Task: estimate the r2SCAN+U result for Bi2CuMnO6 in C2, #5.
Answer: volume 12.0 Å³/atom

Q: What does r2SCAN+U give for K3CaNi2F9 in P-3m1, #164?
A: The volume is 14.2 Å³/atom.

Task: estimate the r2SCAN+rVV10 result for BaAg2BiSb in P4/nmm, #129.
Answer: volume 27.7 Å³/atom

Experimentally, PtZr (Pm-3m) has a volume of 18.13 Å³/atom (diffraction).
Task: estimate the PET-OMat-S (machine-learned potential) result for PtZr in Pm-3m.
Answer: volume 18.9 Å³/atom

Experimentally, Cu2O (Pn-3m) has a volume of 12.96 Å³/atom (diffraction).
Q: What does DFT (r2SCAN) give for Cu2O in Pn-3m?
A: The volume is 12.8 Å³/atom.

Task: estimate the DFT (r2SCAN) result for YNbNi in Pmmn, #59.
Answer: volume 19.4 Å³/atom

Task: estimate the r2SCAN+U result for Ce5Zr2O12 in C2/m, #12.
Answer: volume 15.3 Å³/atom

Task: estimate the EAM (force field) result for CoTi2Cu2 in P-3m1.
Answer: volume 14.4 Å³/atom

Q: What does hybrid DFT (HSE06) give for Be5CN2 in I-4m2?
A: The volume is 6.8 Å³/atom.

Q: What does r2SCAN+rVV10 give for In3HfBr7 in Cm, #8?
A: The volume is 34.5 Å³/atom.

Task: estimate the DFT (r2SCAN) result for Na2Mg3Pb2 in P2_1/m, #11.
Answer: volume 25.9 Å³/atom

Task: estimate the DFT (r2SCAN) result for Ra3Tc2O8 in R-3m, #166.
Answer: volume 17.9 Å³/atom

Task: estimate the r2SCAN+rVV10 result for CaCm2Te4 in P2/m, #10.
Answer: volume 35.3 Å³/atom

Measurements on unstrained PdSe2 (Pbca) find a volume of 21.20 Å³/atom (diffraction).
Task: estimate the DFT-LDA result for 1T-PdSe2 in P-3m1 (+2.4% uniaxial strain along [0001]).
Answer: volume 18.9 Å³/atom

Task: estimate the DFT (r2SCAN) result for NbCo in R-3m, #166.
Answer: volume 14.1 Å³/atom

In the lab, Ti2Pd3 (Cmcm) shows a volume of 15.33 Å³/atom (diffraction).
Q: What does MACE-MPA-0 (machine-learned potential) give for Ti2Pd3 in C2/m, #12?
A: The volume is 15.6 Å³/atom.